Q: What does r2SCAN+rVV10 give for Rb2IrN2 (P-3m1)?
A: The volume per atom is 24.2 Å³ per atom.

Task: estimate the r2SCAN result for Y2MnGa3 (P63/mmc).
Answer: volume per atom 19.4 Å³ per atom

Task: estimate the PBEsol result for AmOCl (P4/nmm).
Answer: volume per atom 17.3 Å³ per atom
Experimentally, it has a volume of 18.08 Å³/atom (diffraction).

Task: estimate the rev-vdW-DF2 result for WSn2PtS8 (P2/m).
Answer: volume per atom 20.8 Å³ per atom

Q: What does MACE-MPA-0 (machine-learned potential) give for ordered Nb0.5Ta1.5C (C2/m) (biaxially strained by +3% in the (001) plane)?
A: The volume per atom is 14.3 Å³ per atom.

Task: estimate the PBEsol result for Mg2CdZn2Se5 (R3m) (+1.5% biaxial strain in the (0001) plane).
Answer: volume per atom 25.4 Å³ per atom

Task: estimate the r2SCAN result for Mn2B (Fddd).
Answer: volume per atom 8.6 Å³ per atom
Measurements on Mn2B (I4/mcm) find a volume of 9.29 Å³/atom (diffraction).

Task: estimate the SevenNet-l3i5+D3(BJ) (machine-learned potential) result for InGa6As3Sb4 (R3m) (-2% biaxial strain in the (0001) plane).
Answer: volume per atom 26.0 Å³ per atom

Q: What does r2SCAN give for TiTa2Mo (F-43m)?
A: The volume per atom is 16.9 Å³ per atom.

Task: estimate the r2SCAN result for CdAl2O4 (Pnma).
Answer: volume per atom 9.4 Å³ per atom

Task: estimate the HSE03 result for Si4GeC3 (P-43m) (biaxially strained by -0.8% in the (001) plane).
Answer: volume per atom 12.5 Å³ per atom

Q: What does r2SCAN+U give for Na2MnPd2O6 (C2/m)?
A: The volume per atom is 12.1 Å³ per atom.

Q: What does r2SCAN+rVV10 give for C10H20F2N2O2Si2 (P21/c)?
A: The volume per atom is 9.0 Å³ per atom.

Task: estimate the rev-vdW-DF2 result for HfTaSnTe6 (P3m1).
Answer: volume per atom 29.7 Å³ per atom

Q: What does r2SCAN give for PbSn2HgSe4 (Cmmm)?
A: The volume per atom is 26.8 Å³ per atom.

Task: estimate the SevenNet-l3i5+D3(BJ) (machine-learned potential) result for PbCl2-type CdF2.
Answer: volume per atom 12.5 Å³ per atom
Experimentally, CdF2 (Fm-3m) has a volume of 13.03 Å³/atom (diffraction).

Task: estimate the HSE06 result for Ba2TaO4 (I4/mmm) (+1.6% uniaxial strain along [001]).
Answer: volume per atom 16.0 Å³ per atom

Task: estimate the r2SCAN+rVV10 result for C12H11N5O2S (Pc).
Answer: volume per atom 9.9 Å³ per atom

Task: estimate the HSE06 result for Ti2HfC (P6_3/mmc).
Answer: volume per atom 15.3 Å³ per atom

Task: estimate the r2SCAN result for K2(BF4)F2 (Cm).
Answer: volume per atom 14.6 Å³ per atom

Q: What does r2SCAN give for Sc2CoSb (P2_1/m)?
A: The volume per atom is 19.9 Å³ per atom.

Task: estimate the PBEsol result for LaCr4Se8 (R-3m) (ferromagnetic (10-10) sheets with alternating magnetization).
Answer: volume per atom 23.0 Å³ per atom

Task: estimate the r2SCAN+rVV10 result for Cs3AcTh2Te6 (C2/m).
Answer: volume per atom 41.5 Å³ per atom

Q: What does r2SCAN+rVV10 give for rock-salt LuTe (Fm-3m)?
A: The volume per atom is 26.9 Å³ per atom.
When it is measured, the volume is 26.48 Å³/atom (diffraction).

Task: estimate the PBEsol result for BaBiO3 (R3).
Answer: volume per atom 17.9 Å³ per atom
Experiment gives BaBiO3 (C2/m) a volume of 16.35 Å³/atom (diffraction).

Q: What does PBEsol give for Sr2IrCuC (P4/mmm)?
A: The volume per atom is 22.1 Å³ per atom.

Task: estimate the r2SCAN result for Mg3Ga10Ge3P16 (P-43n).
Answer: volume per atom 20.9 Å³ per atom

Task: estimate the PBEsol result for Ga4Al2AsSb5 (C2) (+0.5% biaxial strain in the (001) plane).
Answer: volume per atom 27.9 Å³ per atom

Task: estimate the rev-vdW-DF2 result for Mo2TiSe6 (C2/m).
Answer: volume per atom 21.1 Å³ per atom

Task: estimate the r2SCAN+rVV10 result for CsPt3In5Ga (P-3m1).
Answer: volume per atom 26.4 Å³ per atom

Task: estimate the SevenNet-0 (machine-learned potential) result for BaNiBiO6 (P312).
Answer: volume per atom 15.9 Å³ per atom

Task: estimate the MACE-MPA-0 (machine-learned potential) result for Cs2NaAs (P6_3/mmc) (remark: doubtful: it relaxed to a cell whose proportions differ from the given one's by over 8%).
Answer: volume per atom 44.5 Å³ per atom